Compound & Symmetry & Method & V/N [Å³/atom] & measured \\
\hline
Cu$_{2}$Fe$_{3}$O$_{24}$P$_{6}$Ti & P1 & r²SCAN+U & 11.9 & - \\
K$_{2}$Fe$_{3}$(P$_{2}$O$_{7}$)$_{2}$·2H$_{2}$O & P2$_{1}$/c & r²SCAN+U & 11.9 & volume = 11.87 Å³/atom (173 K, diffraction) \\
AgSnF6 & P-1 & DFT (r2SCAN) & 14.5 & volume = 14.73 Å³/atom (diffraction) \\
Ca$_{3}$CrN$_{8}$Ta$_{3}$ & R$\bar{3}$m & DFT (r2SCAN) & 12.4 & - \\